Calculated properties

| crystal | symmetry | case | lab value | method | remark | result |
|---|---|---|---|---|---|---|
| h-BN | - | complex of Al incorporated on the B sublattice and Be incorporated on the B sublattice | - | HSE06 hybrid DFT | - | pairing energy (Fermi energy at the valence band edge, positive = bound) 0.67 eV; pairing energy (Fermi energy at mid-gap, positive = bound) 0.05 eV; pairing energy (neutral defects, positive = bound) 0.59 eV |
| NaIH6 | R-3m | - | - | PBEsol+SOC | - | min. optical phonon freq. at Γ (imag. as negative) -41.35 cm-1 |
| CdPb3Te4 | P4/mmm | - | - | DFT (PBEsol) | - | formation energy per atom -0.32 eV per atom |
| ScZr3C2S2 | P3m1 | - | - | r2SCAN meta-GGA | - | formation energy per atom -1.54 eV per atom |
| luzonite Ga0.75Al0.25As | P-43m | Mg incorporated on the Ga sublattice | - | r2SCAN with HSE06 band edges | - | (0/-1) level relative to the valence band maximum 0.04 eV; (0/-1) level's depth below the conduction band minimum 1.62 eV |
| ordered K0.5Li0.5FeSi2O6 | C2 | - | - | r2SCAN+U | - | mass per unit volume 3.48 g/cm3; decomposition energy (negative if stable) 38 meV atom⁻¹ |
| cubic BaF2 | Fm-3m | fluorite (C1) input geometry | shear modulus 25.2 GPa, Young's modulus 65 GPa, C11 90.1 GPa (fluorite, single crystal), C12 40 GPa (single crystal, 300 K, adiabatic), C44 25.4 GPa (single crystal, 300 K, adiabatic) | DFT (PBEsol) | - | polycrystalline shear modulus in the Voigt-Reuss-Hill approximation 25.92 GPa; VRH Young's modulus 68.32 GPa; single-crystal elastic constant C11 96.65 GPa; single-crystal elastic constant C12 45.52 GPa; single-crystal elastic constant C44 26.16 GPa |
| 3R-MoSe2 | R3m | electrons in the conduction band | - | HSE06 with spin–orbit coupling | - | S (900 K, doping 1e+18 cm⁻³) -761 uV/K; S (900 K, doping 1e+19 cm⁻³) -565 uV/K; S (900 K, doping 1e+20 cm⁻³) -368 uV/K; S (900 K, doping 1e+21 cm⁻³) -183 uV/K |
| CuLaSe2 | P21/c | - | - | r2SCAN meta-GGA | - | donor level depth EC − ED (hydrogenic model) 20.5 meV; hydrogenic donor radius 18.1 Å; static relative permittivity εr screening a point charge 19.1 |
| AlCu4Ca | Cmmm | - | - | r2SCAN meta-GGA | - | Ca-3d N(EF) per eV per Ca atom 0.49; Cu-3d N(EF) per eV per Cu atom 0.12; Al-3p N(EF) per eV per Al atom 0.83 |
| ordered Mg0.5Cd0.5GeAs2 | I-4 | at a pressure of 2 GPa | - | HSE06 hybrid DFT | - | min. optical phonon freq. at Γ (imag. as negative) 56.25 cm-1 |
| Ca2Ag5AuGa4 | Immm | - | - | r2SCAN+SOC | - | volume per atom 19.4 A^3/atom |
| trigonal InNa3Cl6(0001) surface | - | 6.2 Å thick film | - | mTASK | - | surface IP 7.33 eV |
| YPuO4 | P4/mmm | - | - | r2SCAN meta-GGA | - | magnetic moment at the Pu site 2.92 Bohr magnetons; magnetic moment at the O site -0.06 Bohr magnetons |
| Zn2Rh4NiGe | P4/mmm | - | - | r2SCAN with spin–orbit coupling | - | magnetocrystalline anisotropy constant -0.71 MJ/m³; magnetocrystalline energy -0.46 meV per magnetic atom; spin part of the magnetisation 0.26 T |
| cubic barium stannate (100) covered by rhombohedral KHoS2 (0001), coincidence cell 3 | - | - | - | r2SCAN+rVV10 | - | work of interfacial separation 0.710 J/m^2; shortest interatomic distance across the interface 2.70 Å; dipole-induced potential shift at the interface -2.41 eV |
| tetragonal tin dioxide (100) covered by tetragonal tantalum arsenide (001) | - | - | - | r2SCAN+rVV10 | - | shortest interatomic distance across the interface 1.89 Å |
| CsCl-type thorium monotelluride (110) covered by D03 LaMg3 (110) | - | - | - | r2SCAN+rVV10 | - | work of interfacial separation 1.66 J/m^2; shortest interatomic distance across the interface 3.32 Å; junction contact potential 0.894 eV |
| Ba3Al(BO3)3 | R-3 | Be on B's site | - | HSE06 hybrid DFT | further charges may be stable | (+1/-1) level relative to the valence band maximum 1.38 eV; (+1/-1) level's depth below the conduction band minimum 4.96 eV |
| Co2MnLa | R-3m | - | - | r2SCAN meta-GGA | - | imaginary dielectric function ε2 (interband only) at 0.5 eV 65; imaginary dielectric function ε2 (interband only) at 0.75 eV 31; imaginary dielectric function ε2 (interband only) at 1 eV 28; imaginary dielectric function ε2 (interband only) at 1.25 eV 26; imaginary dielectric function ε2 (interband only) at 1.5 eV 28; imaginary dielectric function ε2 (interband only) at 2 eV 18 |
| cubic Laves phase Co2Ta | - | Ru incorporated on the Ta sublattice, on 1 of 8 sublattice sites | - | DFT (PBEsol) | - | electronic DOS in a window of about ±0.4 eV centered on the Fermi energy 1.407 states/eV per atom; DOS spin polarization near EF -10.67 %; net magnetic moment of the simulation cell (spin only) 4.632 Bohr magnetons; highest spin moment of any atom 0.315 Bohr magnetons |
| VAl2GaO6 | R3 | temperature: 600 K | - | r2SCAN+U | - | lattice thermal conductivity κL in the a direction 5.5 W/(m·K); lattice thermal conductivity along the b axis 5.5 W/(m·K); phonon thermal conductivity parallel to c 6.2 W/(m·K) |
| hexagonal La2O3 | - | migration of the La vacancy, -3 charge state | - | RPA+ on r2SCAN's orbitals | not checked against measurements | 2NN hop barrier (d = 3.85 Å) 1.70 eV |
| Cr3SeBr7 | P3m1 | - | - | r2SCAN+U+rVV10 | - | conduction-band effective mass 1.30 m_e |
| Ge2SiAs3 | C2/m | self-trapped hole (STH) | - | r2SCAN+rVV10 | no self-trapped carrier was found | self-trapping energy EST 0.00 eV |
| PuCs2F6 | P-3m1 | - | - | r2SCAN+U | - | EFG tensor eigenvalue Vzz for Cs -4.43 ×10²¹ V/m²; Cs quadrupolar asymmetry parameter ηQ 0.04; Cs NQCC (absolute value) 0.367 MHz; highest nuclear quadrupole resonance frequency of cesium 0.079 MHz; EFG tensor eigenvalue Vzz for F 3.61 ×10²¹ V/m²; F quadrupolar asymmetry parameter ηQ 0.14 |
| CdMg3Te4 | Pmm2 | - | - | DFT (PBEsol) | - | formation energy per atom -0.71 eV per atom |
| beta-Ga2O3 | C2/m | +1% uniaxial strain along [010] | unstrained Ga2O3 (C2/m): volume 10.44 Å³/atom (273 K, diffraction) | GFN1-xTB (tight binding) | - | volume per atom 11.2 A^3/atom |
| Hf3TaNi12 | P4/mmm | - | - | r2SCAN meta-GGA | - | worst-axis ρ0λ 47.0 ×10⁻¹⁶ Ω m² |
| a-TiO2-La2O3 (molar ratio 74.2:25.8) | - | - | - | r2SCAN+rVV10 | a learned potential made the glass | dens. 5.02 g/cm3 |
| Ag2HgSiS2Se2 | C2 | - | - | PET-MAD-S 1.6 (machine-learned potential) | - | formation energy per atom -0.38 eV per atom |
| Ho2CdS4 | Fd-3m | - | density 5.35 g/cm³ (spinel, X-ray density) | r2SCAN+rVV10 | 4f levels left out | distance to the convex hull 4 meV atom⁻¹; mass per unit volume 5.47 g/cm3 |